First-principles data

Q: What does r2SCAN+rVV10 give for InSb2S4Cl [C2/m]?
A: The lattice constant a is 19.934 Å, the lattice constant b is 3.849 Å, the lattice constant c is 11.530 Å and the cell angle β is 118.35 degrees.
Experiment gives it a = 19.877, b = 3.852, c = 11.484 Å (293 K, X-ray diffraction, on the paper's own axes).

Task: estimate the HSE06 hybrid DFT result for cubic LiI.
Answer: formation energy -1.33 eV per atom
When LiI (Fm-3m) is measured, the formation enthalpy is -271.26 kJ/mol (298 K).